{"formula": "BiRuSbO6", "sg": "No. 163", "xc": "r²SCAN", "avg. Bader charge (Bi) [e]": 2.11, "avg. Bader charge (Ru) [e]": 1.88, "avg. Bader charge (Sb) [e]": 3.00, "avg. Bader charge (O) [e]": -1.16}
{"formula": "Ca2Rh5InAs2", "sg": "P4/mbm", "xc": "r²SCAN", "CIELAB lightness": 78, "a* value": -2, "CIE b*": 8, "C*ab": 8}
{"formula": "KNaSbH", "sg": "No. 156", "xc": "HISS", "lowest optical phonon frequency at Γ (imaginary shown as negative) [cm^-1]": 53.17}
{"formula": "InAsS3", "sg": "No. 36", "case": "magnesium-for-indium substitution, optimal growth conditions for forming the defect", "xc": "r2SCAN+rVV10 with HSE06 band edges", "midgap formation energy [eV]": 0.07}
{"formula": "Be2CuGaS4", "sg": "I-42m", "xc": "r2SCAN+D4", "remark": "without LO-TO splitting", "highest phonon wavenumber at q = 0 (without LO–TO splitting) [cm^-1]": 565}
{"formula": "(001) Pd5InP surface", "sg": "No. 123", "case": "top layer 2 Pd, then P", "xc": "r²SCAN", "work function φ [eV]": 5.05}
{"formula": "Sr3YbMn2O8", "sg": "Amm2", "xc": "r2SCAN+U", "number of electrons in occupied 2p states per O atom": 5.1, "barycentre of the filled part of the O 2p band referenced to the Fermi energy [eV]": -3.28}
{"formula": "NiInCr4S8", "sg": "No. 216", "case": "T/K = 600", "xc": "r²SCAN", "ω at 50% κph accumulation [cm^-1]": 53, "ω at 90% κph accumulation [cm^-1]": 157}
{"formula": "Li2PbPuCl8", "sg": "No. 2", "xc": "r2SCAN+rVV10", "cell volume per atom [Å³/atom]": 26.8}
{"formula": "Na2MnSnS4", "sg": "I-4", "case": "(100) surface", "xc": "r²SCAN", "E_surf [J/m²]": 0.48}
{"formula": "Sc3Ni8Ga", "sg": "R3m", "xc": "r²SCAN", "free-carrier plasma frequency [eV]": 2.96, "vF,rms [×10⁵ m/s]": 2.26, "ρ0λ product [×10⁻¹⁶ Ω m²]": 13.4, "minimum plasma energy ħω_p [eV]": 2.69, "maximum Drude plasma frequency [eV]": 3.09, "ρλ along the most favorable axis [×10⁻¹⁶ Ω m²]": 12.4}
{"formula": "Si5Ge4Sn", "sg": "Imm2", "xc": "HSE06", "formation energy from the elements [eV atom⁻¹]": 0.06}
{"formula": "MgNb2O6", "sg": "No. 136", "xc": "HSE06", "high-frequency dielectric constant ε∞": 4.94, "optical refractive index": 2.22, "Δn": 0.098, "normal-incidence reflectance below the band gap": 0.144, "electronic polarizability [Å³ per formula unit]": 13.9}
{"formula": "MoZr gate electrode on a-HfO2", "xc": "r²SCAN", "remark": "a learned potential made the glass", "Φm of the separated electrode [eV]": 3.504, "work of adhesion Wad for rigid separation [J/m²]": 3.089}
{"formula": "CaInAlF6", "sg": "No. 149", "case": "valence-band holes", "xc": "HSE06 + SOC", "Seebeck coefficient (1e+18 cm⁻³ doping, 600 K) [μV K⁻¹]": 749, "Seebeck coefficient (1e+19 cm⁻³ doping, 600 K) [μV K⁻¹]": 551, "Seebeck coefficient (1e+20 cm⁻³ doping, 600 K) [μV K⁻¹]": 354, "Seebeck coefficient (1e+21 cm⁻³ doping, 600 K) [μV K⁻¹]": 170}
{"formula": "W3Pb", "sg": "P21/m", "xc": "r²SCAN", "formation energy from the elements [eV atom⁻¹]": 0.05}
{"formula": "PdSn2", "sg": "No. 225", "case": "ε = +3% along [001], all other strain components zero", "xc": "revTPSS", "mean density of states in a window of roughly ±0.2 eV centred on EF [states/eV per atom]": 0.406, "average Fermi velocity [10⁵ m/s]": 9.421, "E_strain [meV/atom]": 4.978, "stress along the uniaxial loading direction (positive for tension) [GPa]": 3.246}
{"formula": "RbBe2F5", "sg": "No. 5", "case": "shear strain of +3% between the [010] and [100] directions", "xc": "r²SCAN", "E_strain [meV/atom]": 0.799, "τ [GPa]": 0.608}
{"formula": "alpha-quartz-type GaAsO4", "sg": "P3121", "lab value": "volume = 13.63 Å³/atom (293 K, diffraction)", "xc": "r²SCAN", "cell volume per atom [Å³/atom]": 13.8}
{"formula": "monoclinic HfO2", "sg": "No. 14", "case": "magnesium-for-hafnium substitution complexed with the lithium interstitial", "xc": "r²SCAN", "remark": "the host may rearrange around Mg_Hf–Li_i(+1)", "(−/+) level relative to the valence band maximum [eV]": 0.16}
{"formula": "KBa11Ru3OsH24O3F", "sg": "No. 6", "case": "gap: HSE06, wavelength: 193, period: 100, width: 30, height: 135", "xc": "r2SCAN with the gap of HSE06, with independent particles", "n_film(193 nm)": 2.20, "extinction coefficient k of the film at 193 nm": 1.20}
{"formula": "Gd5Ir2", "sg": "No. 15", "xc": "r²SCAN", "shear elastic modulus [GPa]": 23.6, "elastic modulus [GPa]": 63.1, "Poisson's ratio": 0.34, "ρ_calc [g cm⁻³]": 10.3, "inverse volume compressibility [GPa]": 63.8, "universal elastic anisotropy (AU)": 0.46}
{"formula": "Ta5B6", "sg": "Cmmm", "case": "at 600 K", "xc": "r²SCAN", "ω at 50% κph accumulation [cm^-1]": 125, "ω at 90% κph accumulation [cm^-1]": 191}
{"formula": "MgPtSn2", "sg": "No. 63", "xc": "r²SCAN", "Vzz(Mg) [×10²¹ V/m²]": 2.01, "Mg-site field-gradient asymmetry parameter": 0.93, "Mg quadrupolar coupling magnitude [MHz]": 9.69, "highest NQR transition frequency for Mg [MHz]": 2.59, "Vzz(Sn) [×10²¹ V/m²]": 6.94, "Sn-site field-gradient asymmetry parameter": 0.11}